antiperovskite NSbSr$_{3}$, at 1 GPa by PBEsol → volume 26.5 Å³ per atom
NiP in No. 61 by r²SCAN+rVV10 → highest plasma frequency 2.88 eV, ratio of the highest to the middle plasma frequency 1.2
Cl$_{3}$KSr in No. 161 by GW (G0W0@r²SCAN) → calculated band gap 8.55 eV
Sc2SeS in P4/mmm by LDA → volume 17.8 Å³ per atom
Cu$_{3}$Li$_{5}$N$_{4}$Sr$_{2}$ in No. 47 by r²SCAN → calculated band gap 0.00 eV
F$_{4}$MnNa in No. 12 by r²SCAN+U+rVV10 → calculated band gap 2.31 eV
B2 IrAl in Pm-3m, -1.5% biaxial strain in the (001) plane by PBEsol → lowest optical phonon at the zone centre (negative if imaginary) 295.1 cm⁻¹
GePb$_{3}$Se$_{5}$Sr in No. 160 by r²SCAN+rVV10 → density 7.00 g/cm³, energy above competing phases 62 meV/atom, cohesive energy 3.76 eV/atom
BH$_{2}$N in No. 38 by HSE06+D3 → calculated least direct gap 5.35 eV, density 1.23 g/cm³, energy above competing phases 141 meV/atom [experiment: BH2N (tetragonal, P41212): density 1.115 g/cm³ (115 K, calculated from lattice parameters)]
ordered AlAs$_{0.5}$P$_{0.5}$ in No. 115, -3% uniaxial strain along [001] by PBE+D3(BJ) → lowest optical phonon at the zone centre (negative if imaginary) 113.2 cm⁻¹
rock-salt CNb in No. 225 by MEAM (force field) (remark: without LO-TO splitting) → highest zone-center phonon frequency 530 cm⁻¹ [experiment: zone-centre TO phonon 17 THz (zone-centre optical mode, TO and LO not distinguished)]
rutile GeO2 in P42/mnm by HSE06@PBE → calculated band gap 3.42 eV [experiment: band gap 4.6 eV (rutile, single crystal, spectroscopic ellipsometry)]
NaMnAs in P4/nmm by r²SCAN+rVV10 → largest atomic moment 3.93 μB, magnetisation 0.00 T, lead of parallel spins over the best other order -474 meV per magnetic atom [experiment: ordered moment 4 μB (tetragonal Cu2Sb-type, powder, for Mn, neutron diffraction)]
ILuPTl in No. 160, sheet, 3 layers by rev-vdW-DF2 → cleavage energy 0.30 J/m²
Bi$_{2}$InSbTe$_{6}$ in No. 6, sheet, 1 layer by PBE+D3 → cleavage energy 0.40 J/m²
rock-salt AsSn, +2% uniaxial strain along [001] by SevenNet-0 (machine-learned potential) → volume 25.2 Å³ per atom